First-principles data

r2SCAN gives LaNi3GaB (space group P6/mmm) a 5d-projected local density of states at the Fermi level per eV per lanthanum atom of 0.87, a 4f-projected local density of states at the Fermi level per eV per lanthanum atom of 0.068, a 3d-projected local density of states at the Fermi level per eV per nickel atom of 0.61, a 4s-projected local density of states at the Fermi level per eV per gallium atom of 0.024, a 4p-projected local density of states at the Fermi level per eV per gallium atom of 0.28 and a 2p-projected local density of states at the Fermi level per eV per boron atom of 0.30.
r2SCAN+rVV10 gives Sr5Br8Cl2 (space group P4/n) (remark: without LO-TO splitting) an ω_max(Γ) of 215 cm⁻¹.
In experiments on CoPd3 (alloy, Fm-3m), the saturation moment per atom is 0.85 μB (magnetic induction). r2SCAN gives CoPd3 (space group Pmm2) a magnetization M of 0.76 μ_B/atom.
r2SCAN gives YSc3Ni4 (space group R-3m) a magnetization M of 0.00 μ_B/atom.
r2SCAN predicts that Ag3PO4 (space group Pmn21) has a B/G of 7.72, a v_l of 3.53 km s⁻¹, a shear sound velocity of 1.17 km s⁻¹, a Debye velocity of 1.33 km s⁻¹, a Θ_D of 166 K and an amorphous limit of the lattice thermal conductivity of 0.57 W/mK.
Experiment gives HfMo2 (Fd-3m) a formation enthalpy of -19.2 kJ/mol (powder, high-temperature direct synthesis calorimetry). HSE06+D3 gives C15 HfMo2 a formation energy from the elements of -0.13 eV per atom.
r2SCAN gives BaAg5 (space group P6/mmm) a daylight transmittance of a 10 nm film of 48 %, a width of the photon-energy range with hyperbolic dispersion of 0.00 eV and an average imaginary part of the interband relative permittivity (800–2500 nm) of 27.
r2SCAN predicts that BaY2Mg9 (space group R-3m) has a computed energy band gap of 0.00 eV.
r2SCAN+rVV10 gives AlLaMgON glass (31.5 at.% Al, 9.1 at.% La, 5 at.% Mg, 31 at.% O and 23.4 at.% N) (remark: a learned potential made the glass) a mass per unit volume of 4.024 g cm⁻³, an elastic modulus of 145 GPa, an avg. CN of cations of 4.61, a bond length averaged over all bonds of 2.065 Å and a formation energy E_f of -2.42 eV per atom.
r2SCAN+rVV10 predicts that C6H18N2O6S2Zn (space group C2/c) has a stiffness matrix element C11 of 18.2 GPa, a stiffness matrix element C12 of 11.5 GPa, a stiffness matrix element C13 of 14.0 GPa, a stiffness matrix element C22 of 30.0 GPa, a stiffness matrix element C23 of 26.3 GPa and a stiffness matrix element C33 of 70.6 GPa.
r2SCAN predicts that neutral antisite zinc on the cadmium sublattice (site 2 of 3) in MgCd3Zn2O6 (space group Pm) (simulation box of 24 atoms) has a computed largest E_g near the Fermi energy of 0.724 eV and a computed occupied-unoccupied gap of 0.724 eV.
r2SCAN+rVV10 with HSE06 band edges predicts that an iron-on-copper substitution in BaYCuTe3 (space group Cmcm) (growth conditions giving the lowest defect formation energy) has a defect formation energy of the +2 charge state for E_F at the valence band edge of 0.11 eV, a defect formation energy of the +1 charge state for E_F at the valence band edge of 0.06 eV and a defect formation energy of the 0 charge state for E_F at the valence band edge of 0.64 eV.
r2SCAN, Reuss's bound at 300 K gives Zr2Mo2C3 (space group C2/m) a r2SCAN Reuss-averaged bulk modulus at 300 K of 205.3 GPa.
r2SCAN+rVV10 gives F-43m ZnS(100) on Pca21 Bi2MoO6(100) a work of separation per unit area of 1.14 J/m², a smallest cross-interface atomic separation of 1.95 Å and an interfacial dipole of 1.19 eV.
r2SCAN predicts that NbGe2 on GaAs(100) has an interface energy per unit area of 1.14 J/m².
PBEsol gives Rh2CoPtAl4 (space group R-3m) (biaxial ε_∥ = -2%, (0001) plane) a DOS near E_F (about ±0.2 eV) of 0.524 states/eV per atom, a spin polarization P close to the Fermi level of 17.55 %, a highest spin magnetic moment among all atomic sites of 0.526 μB, a strain energy of 13.63 meV per atom and an average of the two in-plane principal stresses (tension taken as positive) of -8.357 GPa.